compound	cell volume V (lab-measured) [Å³]
Ba4LiW2N7 (P2/c, 56 atoms per cell, diffraction)	1030
KRb2InF6 (P21/c, Z = 2, 143 K, diffraction)	372
FeNi (tetrataenite, P4/mmm, Z = 1, X-ray diffraction)	22.98
Mg2Ca (hexagonal, P63/mmc, Z = 4)	342
ZrCr2 (C15, Fd-3m, Z = 8)	373.9
K3CoF6 (cubic, Fm-3m, Z = 4)	625
MnSb2Pb5O11 (Cmcm, Z = 4, diffraction)	1138
Rb3Bi (Na3As type, P63/mmc, Z = 2)	409.1